Calculated properties

Within DFT-r2SCAN, trigonal Br6LaNaSr [P-31c] is found to have a ρ_calc of 3.75 g/cc and a cohesive energy of 3.83 eV atom⁻¹.
hexagonal LiLuSi [P-62m] (spin-restricted) was studied in DFT-r2SCAN, where its ρ_calc equals 6.23 g/cc, its cohesive energy equals 4.15 eV atom⁻¹ and its density of states at the Fermi level equals 0.07 per eV per atom.
Within DFT-r2SCAN, monoclinic CaO5OsSi [C2/c] is found to have a ρ_calc of 5.98 g/cc and a cohesive energy of 6.03 eV atom⁻¹.
Within r2SCAN+U, LiCrO(SO4) [C2/c] is found to have a ρ_calc of 3.27 g/cc.
AcTh3N5 [P3m1] was studied in DFT-r2SCAN, where its ρ_calc equals 9.87 g/cc, its formation energy ΔE_cp relative to the most competing phases equals 38 meV per atom and its cohesive energy equals 6.70 eV atom⁻¹.
tetragonal LaOs4P4Y [P4/mmm] was studied in DFT-r2SCAN, where its ρ_calc equals 10.91 g/cc, its formation energy ΔE_cp relative to the most competing phases equals 53 meV per atom, its cohesive energy equals 6.28 eV atom⁻¹ and its density of states at the Fermi level equals 0.35 per eV per atom.
In the lab, GeMn2Se4 (orthorhombic) shows a density of 5.062 g/cm³ (X-ray density from lattice parameters). tetragonal GeMn2Se4 [P-42m] was studied in DFT-PBE, where its ρ_calc equals 4.65 g/cc, its formation energy ΔE_cp relative to the most competing phases equals 66 meV per atom and its cohesive energy equals 3.49 eV atom⁻¹.
monoclinic ClHMgO [P2_1/m] was studied in r2SCAN+D3, where its ρ_calc equals 2.31 g/cc.
TaVMo2B4 [Amm2] was studied in DFT-r2SCAN, where its ρ_calc equals 9.48 g/cc, its formation energy ΔE_cp relative to the most competing phases equals 12 meV per atom, its cohesive energy equals 6.79 eV atom⁻¹ and its density of states at the Fermi level equals 0.44 per eV per atom.
Within DFT-PBE, hexagonal Ca2Te3Y [P6_3/mcm] is found to have a ρ_calc of 4.80 g/cc, a formation energy ΔE_cp relative to the most competing phases of 52 meV per atom, a cohesive energy of 4.05 eV atom⁻¹ and a density of states at the Fermi level of 0.34 per eV per atom.
Within r2SCAN+U, Ag3Ni2F7 [P-1] is found to have a ρ_calc of 5.64 g/cc.
FeB-type NiY [Pnma] was studied in DFT-r2SCAN, where its ρ_calc equals 6.10 g/cc, its formation energy ΔE_cp relative to the most competing phases equals -44 meV per atom, its cohesive energy equals 4.76 eV atom⁻¹ and its density of states at the Fermi level equals 0.70 per eV per atom.
triclinic K2MoNb2O9 [P-1] was studied in DFT-r2SCAN, where its ρ_calc equals 4.57 g/cc and its cohesive energy equals 5.82 eV atom⁻¹.
Within DFT-r2SCAN, rhombohedral F6Pt [R-3] is found to have a ρ_calc of 5.41 g/cc, a formation energy ΔE_cp relative to the most competing phases of -99 meV per atom, a cohesive energy of 2.80 eV atom⁻¹ and a density of states at the Fermi level of 0.81 per eV per atom.
Within DFT-r2SCAN, YbAl2Ge2 [P-3m1] is found to have a ρ_calc of 5.94 g/cc, a formation energy ΔE_cp relative to the most competing phases of -97 meV per atom, a cohesive energy of 3.89 eV atom⁻¹ and a density of states at the Fermi level of 0.35 per eV per atom.
Within DFT-r2SCAN, tetragonal BF4Rb [I4_1/amd] is found to have a ρ_calc of 3.22 g/cc and a cohesive energy of 4.99 eV atom⁻¹.
tetragonal Pb2Pt [I4/mcm] was studied in r2SCAN+rVV10, where its ρ_calc equals 14.43 g/cc, its formation energy ΔE_cp relative to the most competing phases equals 45 meV per atom, its cohesive energy equals 4.28 eV atom⁻¹ and its density of states at the Fermi level equals 0.46 per eV per atom.
Within r2SCAN+U, MnTiF8 [C2/m] is found to have a ρ_calc of 3.41 g/cc and a formation energy ΔE_cp relative to the most competing phases of 57 meV per atom.
orthorhombic Fe2KRb2S4 [Cmcm] was studied in DFT-r2SCAN, where its ρ_calc equals 3.03 g/cc and its cohesive energy equals 3.69 eV atom⁻¹.
Within r2SCAN+rVV10, KBaI3 [Pnma] is found to have a ρ_calc of 4.25 g/cc, a formation energy ΔE_cp relative to the most competing phases of 23 meV per atom and a cohesive energy of 3.41 eV atom⁻¹.
Within DFT-r2SCAN, cubic Ba2CuO6Ta [Fm-3m] is found to have a ρ_calc of 7.79 g/cc and a cohesive energy of 5.90 eV atom⁻¹.
tetragonal CuInMn2Te4 [I-42m] was studied in r2SCAN+rVV10, where its ρ_calc equals 5.48 g/cc, its formation energy ΔE_cp relative to the most competing phases equals 14 meV per atom and its cohesive energy equals 3.39 eV atom⁻¹.
monoclinic Ba3O9Si2Ti [C2/c] was studied in r2SCAN+rVV10, where its ρ_calc equals 4.17 g/cc and its cohesive energy equals 6.42 eV atom⁻¹.
Within r2SCAN+rVV10, monoclinic Br5I2LaRa2 [P2_1/m] is found to have a ρ_calc of 5.77 g/cc, a formation energy ΔE_cp relative to the most competing phases of 54 meV per atom and a cohesive energy of 4.06 eV atom⁻¹.
cubic N2PRb [Fd-3m] was studied in DFT-r2SCAN, where its ρ_calc equals 4.58 g/cc, its formation energy ΔE_cp relative to the most competing phases equals 27 meV per atom and its cohesive energy equals 4.06 eV atom⁻¹.
Measurements on Al3La (P63/mmc) find a density of 4.12 g/cm³ (X-ray density) and a = 6.662, c = 4.609 Å (powder, X-ray diffraction). Within DFT-r2SCAN, hexagonal Al3La [P6_3/mmc] is found to have a ρ_calc of 3.676 g/cc, an average nearest-neighbour interatomic distance of 2.886 Å, an a of 5.018 Å, a c-axis lattice parameter of 9.109 Å and a ⟨d⟩ from the La site to its 11 NNs of 3.121 Å.
Within DFT-PBE, cubic Rb3S4Ta [I-43m] is found to have a ρ_calc of 3.43 g/cc, a formation energy ΔE_cp relative to the most competing phases of 50 meV per atom and a cohesive energy of 4.09 eV atom⁻¹.
Within r2SCAN+rVV10, rhombohedral Br9Mo2Rb3 [R3m] is found to have a ρ_calc of 4.48 g/cc, a formation energy ΔE_cp relative to the most competing phases of 10 meV per atom and a cohesive energy of 3.33 eV atom⁻¹.
Within r2SCAN+rVV10, rhombohedral ordered Na0.5Li0.5Cl [R-3m] is found to have a ρ_calc of 2.21 g/cc, a formation energy ΔE_cp relative to the most competing phases of 14 meV per atom and a cohesive energy of 3.47 eV atom⁻¹.
NaMnPO4·3H2O [P3] was studied in DFT-r2SCAN, where its ρ_calc equals 2.77 g/cc, its formation energy ΔE_cp relative to the most competing phases equals 42 meV per atom and its cohesive energy equals 4.19 eV atom⁻¹.
tetragonal AuGaLa [I4_1md] was studied in DFT-r2SCAN, where its ρ_calc equals 9.13 g/cc, its cohesive energy equals 4.24 eV atom⁻¹ and its density of states at the Fermi level equals 0.872 per eV per atom.
Within DFT-r2SCAN, triclinic As6Ba5La3 [P1] (spin-restricted) is found to have a ρ_calc of 5.63 g/cc, a cohesive energy of 4.27 eV atom⁻¹ and a density of states at the Fermi level of 0.58 per eV per atom.